a-HfO2 with a LaZn metal gate by r²SCAN with HSE06 band edges (remark: a learned potential made the glass; doubtful) => p-type barrier height 4.515 eV
Hf4Pd (space group I4/mmm) by DFT (r2SCAN) => interband ε2 at 3 eV 12, interband ε2 at 5 eV 10
Sr2CeHgS5 (space group Cmc21) by r²SCAN+rVV10 => mean atoms-in-molecules (AIM) basin volume for Sr 19.0 Å3, mean atoms-in-molecules (AIM) basin volume for Ce 18.3 Å3, mean atoms-in-molecules (AIM) basin volume for Hg 22.7 Å3, mean atoms-in-molecules (AIM) basin volume for S 28.5 Å3
NiPt2Zn (space group P4/mmm) by DFT (r2SCAN) => average volume per atom 14 Å³/atom
CsVOBrCl3 (space group P1), -1% biaxial strain in the (100) plane by DFT-LDA => elastic strain energy 0.352 meV/atom, mean in-plane normal stress in the tension-positive convention -0.228 GPa
GaCsC2S6 (space group R-3) by DFT (r2SCAN) => frequency of the lowest Γ-point optical mode (negative values denote imaginary frequencies) 31.44 cm⁻¹
ZnYPO (space group R-3m), Al substitutional on Zn (Al_Zn), under the most favorable growth conditions for the defect by r²SCAN with HSE06 band edges => formation energy E_f of the defect with charge +1 for a Fermi level at the top of the valence band 0.48 eV, formation energy E_f of the defect with charge 0 for a Fermi level at the top of the valence band 2.30 eV, formation energy E_f of the defect with charge -1 for a Fermi level at the top of the valence band 4.15 eV
ZrK2Se2S (space group C2/c) by r²SCAN+rVV10 shifted to the HSE06 gap => refractive index in the long-wavelength limit 2.20, high-frequency dielectric constant 4.84, refractive index at a wavelength of 589 nm 2.44, birefringence in the long-wavelength limit 0.204, birefringence (λ = 589 nm) 0.493, threshold energy for direct absorption of 1 per micrometer 2.46 eV
CaO-Al2O3-SiO2-MgO glass (molar ratio 38.3:18.5:36.8:6.5) by r²SCAN+rVV10 (remark: a learned potential made the glass) => site-averaged Al Born charge 2.59 e, site-averaged Ca Born charge 2.35 e, site-averaged Mg Born charge 2.03 e, site-averaged O Born charge -1.78 e, site-averaged Si Born charge 3.01 e
Ga6Se5S4 (space group Pmmn) by DFT (r2SCAN) => theoretical Kane energy at the minimum direct band gap 0.18 eV
Ti3Pd2In3 (space group P-62m) by DFT (r2SCAN) => saturation magnetisation μ_0M_s 0.049 T, degree of spin polarisation at the Fermi energy 10 %
Im-3m W(100) on P63mc GaN(10-10) by r²SCAN+rVV10 (remark: this method failed a lab check: work of separation) => ideal work of separation (W_sep) 3.44 J m⁻²
SnCuZr (space group P-6m2) by optPBE-vdW => density of states N(E) averaged over approximately EF ± 0.2 eV 0.440 states/eV per atom, total energy with respect to the P63mc structure 42.56 meV/atom
TiN on 4H-SiC(0001) by DFT (r2SCAN) => γ_int 1.04 J m⁻²
orthorhombic Nb2Ni4O9 (space group Pbcn) by r²SCAN+U => zz component of the Nb electric-field-gradient tensor in its principal axis system 6.28 ×10²¹ V/m², EFG asymmetry parameter η at the Nb site 0.10, magnitude of e²qQ/h at the Nb site 48.6 MHz, highest-frequency Nb NQR line 8.09 MHz
AuRbI6 (space group P-1) by r²SCAN+rVV10 => effective mass of electrons 0.92 m0
Mo5V4(110) surface (space group I4/mmm), slab thickness = 12.9 Å by DFT (r2SCAN) => density of states N(E) averaged over approximately EF ± 0.2 eV 0.742 states/eV per atom
orthorhombic Ba2ZnAs2(010) grown on rhombohedral KPrTe2(10-14) by r²SCAN+rVV10 => ideal work of separation (W_sep) 0.73 J m⁻², shortest interatomic distance across the interface 3.34 angstrom, dipole potential step across the interface -1.22 eV
SrCaSn3 (space group Cmcm) by DFT (r2SCAN) => N(EF) 0.28 per eV per atom
Ag2HgGeTe4 (space group I-4), -0.75% biaxial strain in the (001) plane by MACE-MPA-0 (machine-learned potential) => frequency of the lowest Γ-point optical mode (negative values denote imaginary frequencies) 27.35 cm⁻¹
Pt5Sc2Ge (space group Pbam), Zr substitutional on Sc (Zr_Sc), 1 out of 8 by DFT (PBEsol) => density of states N(E) averaged over approximately EF ± 0.4 eV 0.556 states/eV per atom
ordered LaIn0.5Ga1.5 (space group Fmmm) by DFT (r2SCAN) => lanthanum 5d occupation number per atom 2.0, centroid of the occupied La 5d PDOS (EF = 0) -1.67 eV, lanthanum 4f occupation number per atom 0.1, centroid of the occupied La 4f PDOS (EF = 0) -1.39 eV, indium 5s occupation number per atom 1.0, centroid of the occupied In 5s PDOS (EF = 0) -6.06 eV
ZnRuBa2N (space group P4/mmm) by r²SCAN+rVV10 => mean atoms-in-molecules (AIM) charge on Ba 1.16 e, mean atoms-in-molecules (AIM) charge on Ru -0.26 e, mean atoms-in-molecules (AIM) charge on Zn -0.70 e, mean atoms-in-molecules (AIM) charge on N -1.35 e
SnFe (space group C2/m), (010)-layered antiferromagnetic order by DFT (PBEsol) => density of states N(E) averaged over approximately EF ± 0.4 eV 0.909 states/eV per atom, largest single-site spin moment (m_max) 2.000 μB, E − EFM (reference started ferromagnetic) 76.66 meV per Fe atom [observed: SnFe (hexagonal kagome (CoSn type), P6/mmm): ordered moment = 1.85 μB (for Fe, 100 K)]